Within DFT-r2SCAN, Ta2WCN2 (space group P3m1) is found to have a lowest zone-center optical phonon frequency (negative if imaginary) of 128.6 1/cm.
MgNiGe (space group Pnma) was studied in r²SCAN, for the best-conducting or the mean polarisation (remark: above a zero of ε1 at 2.54 eV that is too damped to count), where its ħω_p of the lowest plasmon (most conductive polarisation or polarisation average) equals 16.74 eV.
Ba2ZrSnO6 (space group Fm-3m) was studied in HSEsol, where its calculated bandgap energy equals 5.29 eV. Experiment gives BaZr0.5Sn0.5O3 (alloy, Pm-3m) a band gap of 4.2 eV (UV-vis diffuse reflectance at room temperature).
The (111) surface plane of TaCo2Ni (space group P4/mmm) was studied in RPBE, where its dissociative adsorption barrier of gas-phase N2 (RPBE) equals 0.81 eV, its dissociation barrier of adsorbed N2 (RPBE) equals 1.23 eV, its N2 dissociation TS energy (RPBE) equals 0.81 eV, its RPBE molecular adsorption energy of N2 equals -0.42 eV and its RPBE energy of N2 fragments coadsorbed on neighboring sites equals 0.34 eV.
SrGaSnH (space group P3m1) was studied in DFT-r2SCAN, where its lowest zone-center optical phonon frequency (negative if imaginary) equals 103.0 1/cm.
Within r²SCAN, of the electrons alone, at long wavelengths, LiBe2F5 (space group P2_1) is found to have a n_max − n_min of 0.002 and a refractive index n of 1.342.
HfMoC (space group P3m1) was studied in PET-OMat-S (machine-learned potential), where its lowest zone-center optical phonon frequency (negative if imaginary) equals 135.4 1/cm.
Within DFT-HSE06, Pb2TeO5 (space group C2/c) (remark: without LO-TO splitting) is found to have a highest Γ-point phonon frequency of 719 1/cm.
Within r²SCAN+rVV10, Cs2Bi2ZnS5 (space group Pnma) is found to have a volume of 29.4 Å³/atom.
MnCrO3(OH) (space group Pc) was studied in r²SCAN+U, where its crystal density equals 4.84 g cm⁻³ and its ΔE vs. competing phases equals 7 meV/atom.
KTaB4 (space group P6/mmm) was studied in DFT-r2SCAN, where its crystal density equals 6.42 g cm⁻³, its ΔE vs. competing phases equals 81 meV/atom, its cohesive energy E_c equals 5.94 eV per atom and its DOS at the Fermi level equals 0.11 per eV per atom.
Within DFT-PBEsol, Tl3VSe3S (space group R3m) is found to have a volume of 27.4 Å³/atom.